Simulation summary

Mn2SeTe [P2/m], +3% uniaxial strain along [001], other dimensions held; PBEsol; largest spin moment on one atom: 4.280 μB
monoclinic ordered Zr<sub>0.25</sub>Ti<sub>0.75</sub>O<sub>2</sub> [Cm], neutral V<sub>Zr</sub>, 48-atom simulation cell; r2SCAN; largest spin moment on one atom: 0.561 μB
tetragonal CuZnCl<sub>4</sub> [P-4m2], neutral Zn<sub>Cu</sub>, 24-atom simulation cell; PBE+D3(BJ); largest spin moment on one atom: 0.499 μB
rhombohedral BiFeO3 [R3c]; AM05; largest spin moment on one atom: 3.397 μB [experimental value: ordered moment = 3.7 μB (perovskite, for Fe, neutron diffraction)]
tetragonal ordered Sr<sub>0.5</sub>Ca<sub>0.5</sub>VO<sub>3</sub> [P4/mmm]; PBEsol (remark: doubtful); largest spin moment on one atom: 0.323 μB
monoclinic Fe<sub>4</sub>Ni<sub>2</sub>Ge<sub>5</sub> [C2/m]; PBE; largest spin moment on one atom: 2.070 μB
hexagonal ordered Ba<sub>0.5</sub>Sr<sub>0.5</sub>MnO<sub>3</sub> [P-6m2], (1,1) superlattice; LDA; largest spin moment on one atom: 2.572 μB
tetragonal Gd<sub>2</sub>SiWO<sub>8</sub> [I-4]; r2SCAN; largest spin moment on one atom: 6.753 μB
HfVO4 [Cmmm], 1 + 1 superlattice; PBE; largest spin moment on one atom: 0.834 μB
molysite (FeCl3) [R-3]; r2SCAN; largest spin moment on one atom: 3.947 μB [experimental value: ordered moment = 4.3 μB (for Fe, 4.2 K, neutron diffraction)]
rutile nickel fluoride [P4<sub>2</sub>/mnm]; LAK; largest spin moment on one atom: 1.758 μB [experimental value: ordered moment = 1.99 μB (rutile, powder, for Ni, neutron diffraction)]
GdAlO3 [P3m1], on the lattice of GdScO3; LDA; largest spin moment on one atom: 6.766 μB [experimental value: unstrained GdAlO3 (Pnma): ordered moment = 6.1 μB (for Gd, below 0.83 of the Néel temperature, neutron diffraction)]